DFT results

When monoclinic Cs4AgBi in C2/c, monoclinic is calculated with r2SCAN, the formation enthalpy is -0.3 eV per atom.
When n-type carriers in OII-HfO2 is calculated with HSE06 with spin–orbit coupling, the thermoelectric power (TEP) at 600 K with doping of 1e+18 per cubic centimetre is -568 uV/K, the thermoelectric power (TEP) at 600 K with doping of 1e+19 per cubic centimetre is -370 uV/K, the thermoelectric power (TEP) at 600 K with doping of 1e+20 per cubic centimetre is -182 uV/K and the thermoelectric power (TEP) at 600 K with doping of 1e+21 per cubic centimetre is -50 uV/K.
We ran CHGNet 0.3.0 (machine-learned potential) on tetragonal FeO in P42/mmc, tetragonal (in the CuO lattice) (remark: without LO-TO splitting) and found that its maximum zone-center phonon frequency (no LO-TO splitting) is 583 cm⁻¹. Experiment gives unstrained FeO (rock salt, Fm-3m) a highest zone-centre phonon of 320 cm⁻¹ (inelastic neutron scattering).
When orthorhombic Sc3Ta3Ru10B4 in Amm2, orthorhombic is calculated with r2SCAN, the g(EF) is 0.61 per eV per atom.
When B1 ZnO is calculated with HSE06, the calculated energy band gap is 2.7 eV. Measurements on ZnO (wurtzite, P63mc) find a band gap of 3.37 eV (bulk).
When monoclinic Ti4CSe5 in C2/m, monoclinic is calculated with r2SCAN, the absorptive part ε2 of the interband dielectric function averaged from 800 to 2500 nm is 14.
We ran r2SCAN on ScMg3In4 in I4/mmm and found that its PDOS(EF) of scandium 3d orbitals per eV per atom of Sc is 0.95, its PDOS(EF) of indium 5s orbitals per eV per atom of In is 0.081 and its PDOS(EF) of indium 5p orbitals per eV per atom of In is 0.39.
When monoclinic Sr3PdCu in P21/m, monoclinic is calculated with r2SCAN, the color coordinate L* is 76, the color coordinate a* is 3, the CIELAB b* is 8 and the chroma in the CIE L*a*b* colour space is 8.
We ran r2SCAN on orthorhombic KCdF3 in Pnma, orthorhombic and found that its NN Cd–F separation is 2.22 Å and its NN K–F separation is 2.65 Å.
When CsKCeF6 in P-31c is calculated with HSE06, the calculated minimum direct band gap is 5.53 eV, the calculated band gap including spin-orbit coupling is 5.31 eV and the calculated Eg^dir (with SOC) is 5.31 eV.
When a Ca-for-Zr substitution complexed with a Ca-for-Zr substitution in monoclinic ZrO2 in P21/c, monoclinic is calculated with PBE0 (remark: the host may rearrange around Ca_Zr–Ca_Zr(-1); the host may rearrange around Ca_Zr–Ca_Zr(-2)), the trap level Et − Ev (-/2-) is 1.55 eV.
We ran HSE06 with spin–orbit coupling on mobile holes (h⁺) in rhombohedral MgCN2 in R-3m, rhombohedral and found that its thermoelectric power (TEP) at 900 K with doping of 1e+18 per cubic centimetre is 786 uV/K, its thermoelectric power (TEP) at 900 K with doping of 1e+19 per cubic centimetre is 588 uV/K, its thermoelectric power (TEP) at 900 K with doping of 1e+20 per cubic centimetre is 390 uV/K and its thermoelectric power (TEP) at 900 K with doping of 1e+21 per cubic centimetre is 202 uV/K.